Computed values

r²SCAN run on purple plague (AuAl2) (space group Fm-3m, no. 225), (110)-oriented surface, outermost layer AuAl2, subsurface AuAl2 finished: surface energy = 1.3 J/m²
r2SCAN+rVV10 run on La4SiO2 (space group Cmcm, no. 63) (remark: the magnetic order is undecided) finished: largest atomic moment = 0.08 μB, magnetisation = 0.06 T, size of the spin polarisation at Fermi level = 13 %
r²SCAN run on SrSnO3 (space group R-3) finished: shear modulus = 49.8 GPa, Young's modulus = 132 GPa, Poisson ratio = 0.32, density = 5.74 g/cm³, hydrostatic bulk modulus = 120 GPa, universal anisotropy index = 0.74 [observed: SrSnO3 (orthorhombic, Pnma): density = 6.56 g/cm³ (powder, X-ray density)]
r²SCAN run on Ca2AgBiS4 (space group Fmm2, no. 42) finished: field gradient Vzz (Ag) = -3.59 ×10²¹ V/m², field gradient's asymmetry (Ag) = 0.98, field gradient Vzz (Ca) = 0.66 ×10²¹ V/m², field gradient's asymmetry (Ca) = 0.04, quadrupole coupling size (Ca) = 0.655 MHz, highest NQR line (Ca) = 0.140 MHz
HSE06 run on Ti2AlC (space group R3m, no. 160), carbon 1s core state finished: binding energy from the Fermi level = 281.48 eV
r2SCAN+rVV10 run on amorphous germanium bismuth oxide (Bi/(Ge+Bi) = 0.21) (remark: a learned potential made the glass; this method failed its lab check; its conductivities tend to be low) finished: Allen-Feldman thermal conductivity (600 K) = 0.558 W/(m K)
r²SCAN run on Ca4Pd5As5 (space group Cmcm, no. 63) finished: energy of formation = -1.0 eV per atom
r²SCAN run on ordered Mg0.2Hg0.8O (space group I4/m, no. 87), same cell size and shape as MgCd4O5 finished: mean distance to the nearest neighbour = 2.138 Å, mean distance from the Hg site to its 6 nearest neighbours = 2.370 Å
r²SCAN run on CuCrTiS4 (space group Pnma, no. 62) finished: volume = 17 Å³ per atom
r2SCAN+rVV10 run on C16H6Cl14Si2 (space group P-1, no. 2) finished: energy above hull = 230 meV/atom, cohesive energy = 4.72 eV/atom, density = 1.90 g/cm³
r²SCAN run on Sr6Au5 (space group Immm, no. 71) finished: resistivity times mean free path along worst axis = 25.4 ×10⁻¹⁶ Ω m²
r2SCAN+rVV10 with HSE06 band edges run on C2H5NaO6P2Zn (space group P21/c, no. 14), sulfur at the oxygen position, Wyckoff 4e, x = 0.43, y = 0.08, z = 0.14 finished: unpaired electrons (charge +1) = 1, unpaired electrons (charge 0) = 0.00
mBJ run on CdMnTe2 (space group Cm, no. 8) finished: calculated band gap = 1.8 eV [observed: CdMnTe2 (alloy, F-43m): band gap = 2.1 eV (293 K, optical absorption edge)]
HSE06 run on ordered Mg0.2Zn0.8O (space group I4/mmm, no. 139) finished: calculated band gap = 3.0 eV [observed: Mg0.2Zn0.8O (alloy, wurtzite, P63mc): optical gap = 3.75 eV (film, 300 K, nominal composition, Mg fraction 0.1725 by EDX, Tauc plot of absorption)]
r²SCAN run on Ag6CdF12 (space group R-3) finished: magnetisation = 0.17 T, spin polarisation at Fermi level = -100 %
r2SCAN + spin-orbit coupling run on AlNb3(PO4)6 (space group R3), holes (remark: The holes are so heavy that they may hop rather than move in bands, which the calculation assumes) finished: highest power factor over relaxation time (300 K) = 6.0 ×10¹⁰ W/(m K² s), highest power factor over relaxation time (600 K) = 6.7 ×10¹⁰ W/(m K² s), highest power factor over relaxation time (900 K) = 6.0 ×10¹⁰ W/(m K² s)
r²SCAN run on NiInSn (space group F-43m, no. 216) finished: states at the Fermi level = 0.34 per eV per atom
HSE06 run on Cd2GeSiAs4 (space group I-4) finished: calculated least direct gap = 1.01 eV, calculated band gap with spin-orbit coupling = 0.96 eV
r²SCAN run on HfCoP (space group Pnma, no. 62), neutral hafnium-on-cobalt antisite defect, 24-atom simulation cell, with respect to the elemental phases finished: defect formation energy = 2.9 eV
r²SCAN run on YAgInSn (space group Pmmm, no. 47) finished: calculated band gap with spin-orbit coupling = 0.00 eV
HSE06 run on KAg2HfF8 (space group P-1, no. 2) finished: sizes of the largest moments within atomic spheres (Ag) = 0.30 μB, sizes of the largest moments within atomic spheres (F) = 0.17 μB
LDA run on CaAgAl4 (space group F-43m, no. 216) (remark: doubtful) finished: density of states within about 0.2 eV of the Fermi level = 0.675 states/eV per atom
r2SCAN + spin-orbit coupling run on orthorhombic zirconium(IV) nitride, positive charge carriers (holes) finished: Seebeck coefficient at 300 K (doping 1e+18 per cm³) = 475 μV/K, Seebeck coefficient at 300 K (doping 1e+19 per cm³) = 281 μV/K, Seebeck coefficient at 300 K (doping 1e+20 per cm³) = 118 μV/K, Seebeck coefficient at 300 K (doping 1e+21 per cm³) = 48 μV/K
r²SCAN run on Al5SnAs3Te (space group Cm, no. 8) finished: bulk modulus = 61 GPa